At the rev-vdW-DF2 level, PtBi2 [P31m] shows a D_calc of 12.87 g/cc, an E_hull (compound itself excluded from the hull) of 16 meV/atom and a N(E_F) of 0.33 per eV per atom. Experiment gives PtBi2 (pyrite, Pa-3) a density of 13.526 g/cm³ (298 K).

At the DFT-r2SCAN level, tetragonal CaCu2Ga2 [P4/nmm, tetragonal] shows an imaginary part of the interband dielectric function at 3 eV of 4.6 and an imaginary part of the interband dielectric function at 5 eV of 6.4.

At the HISS level, cubic Pt6AuSb [Fm-3m, cubic] shows a volume per atom of 15.9 A^3/atom.

According to DFT-PBEsol, Sc2BiSbO8 [Cmmm] (remark: without LO-TO splitting) has an ω_max(Γ) of 722 cm^-1.

At the vdW-DF3-opt2 level, monoclinic Ga2Se5 [C2/m, monoclinic] shows a magnetization M of 0.00 μB per atom.

According to DFT-r2SCAN, tetragonal Hf2Co2Ga [P4/mbm, tetragonal] has a modulus of the Co atomic spin moment with SO coupling of 1.22 μB.

At the DFT-r2SCAN level, orthorhombic Er2Pt9Ga3 [Cmcm, orthorhombic] (remark: 4f moments left out) shows a magnetization M of 0.00 μB per atom.

According to DFT-r2SCAN, tetragonal Ca3YMg4 [P4/mmm, tetragonal] has a λ_dip (reflectance) of 440 nm and a reflectivity at the dip wavelength of 52 %.

According to vdW-DF2, tetragonal In2YSi2 [I4/mmm, tetragonal] (in the Mg2YSi2 lattice) has a density of electronic states g(E) within roughly 0.2 eV on either side of the Fermi level of 0.520 states/eV per atom.

At the DD-RSH-CAM level, a S-site vacancy (V_S) in rhombohedral AgBS2 [R3c, rhombohedral] shows a trap level E_t − E_v (2+/0) of 0.67 eV, a trap depth E_c − E_t (2+/0) of 3.19 eV, an acceptor ionization energy (0/-) of 3.14 eV, a trap depth E_c − E_t (0/-) of 0.72 eV, a trap level E_t − E_v (-/2-) of 3.86 eV and a trap depth E_c − E_t (-/2-) of 0.00 eV.

At the r²SCAN+U level, trigonal NiInGaF6 [P312, trigonal] (at T = 300 K) shows a 50% thermal conductivity accumulation frequency at 100 nm grain size of 112 cm^-1 and a 90% thermal conductivity accumulation frequency at 100 nm grain size of 232 cm^-1.

According to r²SCAN+rVV10, monoclinic Ba2Pd6BiSb [C2/m, monoclinic] has a volume per atom of 24.1 A^3/atom.

At the r²SCAN+U+rVV10 level, cubic Rb2PbNiBr6 [Fm-3m, cubic] shows an electron density-of-states effective mass of 5.6 m0, an effective density of states at the conduction band edge at 300 K of 3.4e+20 cm⁻³, an E(next same-spin CB) − E(lowest CB) of 0.00 eV, a hole effective mass m_h* of 0.77 m0, an effective hole mass for density of states calculations of 1.6 m0 and a 300 K effective density of valence-band states N_V of 4.9e+19 cm⁻³.

At the PBE+U level, spinel MnV2O4 shows a site-resolved spin magnetic moment of Mn of 4.06 μB and a site-resolved spin magnetic moment of V of 1.52 μB. In the lab, MnV2O4 (Fd-3m) shows an ordered moment of 4.2 μB (for Mn, roughly, at 5 K, by neutron diffraction, on a powder) and an ordered moment of 1.3 μB (for V, roughly, at 5 K, by neutron diffraction, on a powder).

At the DFT-r2SCAN level, tetragonal La2MnPt4Sn3 [P-4m2, tetragonal] shows a magnetization M of 0.00 μB per atom.

At the DFT-r2SCAN level, monoclinic AgAuSrO2 [C2/c, monoclinic] shows an average electron effective mass of 0.88 m0.

At the r²SCAN+rVV10 level, Tl2ScPuSe4 [P2/m] shows a volume per atom of 27.8 A^3/atom.

At the DFT-r2SCAN level, W5Mo3 [P4/mmm] shows a computed SOC-corrected band gap of 0.00 eV.

According to r²SCAN+rVV10, rhombohedral SrCaRhGa [R3m, rhombohedral] has an electric field gradient asymmetry η at the rhodium nucleus of 0.00, a Ga-site V_zz of 10.8 ×10²¹ V/m², an electric field gradient asymmetry η at the gallium nucleus of 0.00, a Ga quadrupolar coupling constant C_Q (absolute value) of 44.6 MHz and a frequency of the uppermost Ga NQR line of 22.3 MHz.

At the r²SCAN shifted to the HSE06 gap level, rhombohedral ordered Ca2Ge0.5Si0.5 [R-3m, rhombohedral] shows a computed absorption edge offset above E_g of 0.01 eV, a direct absorption onset at α = 10 μm⁻¹ of 1.37 eV, a direct absorption coefficient at 589 nm of 18 per μm and a theoretical maximum power conversion efficiency of a 0.5 μm thick solar cell from direct absorption of 31.3 %.

At the DFT-r2SCAN level, cubic Ca3Mg8Rh4(110) [Fm-3m, cubic] shows a surface energy σ of 1.01 J/m2.

At the DFT-PBEsol level, substitutional Sb on the Ti site (Sb_Ti) in FeB-type TiSi (on 1 of 16 sublattice sites) shows a substitution energy of 4.79 eV.

According to r²SCAN+rVV10 shifted to the HSE06 gap, C14H12O6S3 [C2/c] has a principal refractive index at 589 nm (37° from a) of 1.60, an index of refraction for b-polarized light (589 nm) of 1.99 and a n (λ = 589 nm, E at 51° to c) of 2.56.

According to r²SCAN+rVV10, cubic YPo [Fm-3m, cubic] has an intensity reflection coefficient at 450 nm of 20 %, an intensity reflection coefficient at 550 nm of 14 %, an intensity reflection coefficient at 633 nm of 36 % and an intensity reflection coefficient at 650 nm of 39 %.